{"compound": "CuHg2GaSe2S2", "space_group": "P1, no. 1", "method": "HISS", "cell volume per atom [A^3/atom]": 23.3}
{"compound": "Tl3MnCl7", "space_group": "P4/mbm, no. 127", "method": "r²SCAN+U+rVV10", "cell volume per atom [A^3/atom]": 26.6}
{"compound": "MgPtAs", "space_group": "F-43m, no. 216", "method": "AM05", "cell volume per atom [A^3/atom]": 18.4}
{"compound": "Zr2IrRu3", "space_group": "R-3m", "method": "PET-OMat-S (machine-learned potential)", "cell volume per atom [A^3/atom]": 16.7}
{"compound": "MgHg3S2Te2", "space_group": "R3m, no. 160", "method": "r²SCAN", "cell volume per atom [A^3/atom]": 30.2}
{"compound": "3R-YCuO2", "system": "ε_biax = -1.2% in the (10-10) plane", "method": "GGA-PBEsol", "cell volume per atom [A^3/atom]": 14.8}
{"compound": "Li2SiO3", "space_group": "Cmc21, no. 36", "method": "MACE-MPA-0 (machine-learned potential)", "cell volume per atom [A^3/atom]": 10.2, "experiment": "volume = 9.84 Å³/atom (diffraction)"}
{"compound": "MgRu2B2", "space_group": "P4/mbm", "method": "r²SCAN", "cell volume per atom [A^3/atom]": 10.6}
{"compound": "SiO2", "space_group": "I-43m", "method": "r²SCAN", "cell volume per atom [A^3/atom]": 18.8, "experiment": "SiO2 (P3121): volume = 12.58 Å³/atom (diffraction)"}
{"compound": "Zr2VMoGa2", "space_group": "P-4m2, no. 115", "method": "LDA", "cell volume per atom [A^3/atom]": 16.6}
{"compound": "Fe5CoMn6", "space_group": "Immm, no. 71", "method": "GGA-PBEsol", "remark": "doubtful", "cell volume per atom [A^3/atom]": 10.3}
{"compound": "HfLi2Ag2Hg", "space_group": "Cm, no. 8", "method": "HSE", "cell volume per atom [A^3/atom]": 18.2}